Compound & Symmetry & Case & Functional & Result & measured \\
\hline
LaY4Te5 & Immm & - & r2SCAN+rVV10 & formation energy -1.60 eV per atom & - \\
BaPdTe & P$\bar{6}$m2, #187 & - & r2SCAN+rVV10 & calculated least direct gap 0.33 eV; calculated band gap with spin-orbit coupling 0.14 eV & - \\
Cu$_{2}$GeSSe$_{2}$ & Cmc2$_{1}$, #36 & - & HSE06 & median energy of the optical transitions 4.196 eV & - \\
Pd$_{3}$Te$_{2}$Se$_{2}$ & C2/m, #12 & - & r²SCAN & states at Fermi level with spin-orbit coupling 0.46 per eV per atom & - \\
Sr$_{4}$Pd$_{4}$O$_{11}$ & Pm, #6 & - & r²SCAN & electrons per atom (filled shells, Pd 4d) 8.1; band centre from the valence band top (filled shells, Pd 4d) -3.50 eV; electrons per atom (filled shells, O 2p) 5.0; band centre from the valence band top (filled shells, O 2p) -2.66 eV & - \\
KHgI$_{3}$ & Pna2$_{1}$, #33 & - & r2SCAN+rVV10 & volume 40.6 Å³ per atom & volume = 46.80 Å³/atom (diffraction) \\
ScInO3 & P63cm & temperature: 300 & HSE06 & lattice thermal conductivity along c at 300 K by the Boltzmann equation in HSE06 3.39 W/(m K) & - \\
Cu$_{2}$AuGe$_{4}$ & C2/m, #12 & - & r²SCAN & elastic constant (C46) -1.3 GPa & - \\
Ti$_{2}$MoSn & Ama2, #40 & - & MACE-MPA-0 (machine-learned potential) & shear modulus (Hill average) 62.77 GPa; Young's modulus (Hill average) 164.9 GPa; Poisson's ratio (Hill average) 0.313; longitudinal speed of sound in a polycrystal 5.536 km/s; transverse speed of sound in a polycrystal 2.886 km/s; elastic Debye temperature 373.2 K & - \\
C$_{2}$H$_{8}$Cl$_{2}$MnN$_{4}$O$_{2}$ & Iba2, #45 & - & r2SCAN+rVV10 & electron density of states mass 20 m_e; effective density of conduction states at 300 K 2.3e+21 per cm³; distance to the next conduction band of its spin 0.08 eV; hole mass 9.7 m_e; hole density of states mass 13 m_e; effective density of valence states at 300 K 1.1e+21 per cm³ & - \\
C4H6AgN3 & I-42d & - & r2SCAN+rVV10 & gap slope with pressure -190 meV/GPa; calculated gap slope with log volume 3.65 eV; calculated least direct gap slope with log volume 1.62 eV; hydrostatic bulk modulus 19.2 GPa & - \\
V$_{5}$Pt & Cmmm, #65 & - & MACE-MPA-0 (machine-learned potential) & shear modulus (Hill average) 68.71 GPa; Young's modulus (Hill average) 186.3 GPa; Poisson's ratio (Hill average) 0.356; longitudinal speed of sound in a polycrystal 5.796 km/s; transverse speed of sound in a polycrystal 2.744 km/s; elastic Debye temperature 384.7 K & - \\
C6H2Cl3NO2 & P-1 & - & r2SCAN+rVV10 & nearest neighbours (C–H) 1.08 Å; nearest neighbours (O–N) 1.22 Å; nearest neighbours (C–C) 1.38 Å; nearest neighbours (C–Cl) 1.70 Å & - \\
Cu$_{8}$Co & I4/mmm, #139 & - & r²SCAN & density of states within about 0.2 eV of the Fermi level 0.336 states/eV per atom; spin polarisation near the Fermi level -9.48 %; largest spin moment on one atom 1.861 μB & - \\
Heusler Pd$_{2}$HfAl & - & - & r²SCAN & colour CIELAB (L*) 66; colour CIELAB (a*) 12; colour CIELAB (b*) -2; colour CIELAB (C*) 12 & - \\
zincblende ZnSe & F$\bar{4}$3m, #216 & Zn-site Ti ($\mathrm{Ti_{Zn}}$) & r2SCAN with HSE06 band edges & emission width at 300 K (hole capture at charge 0) 0.31 eV & - \\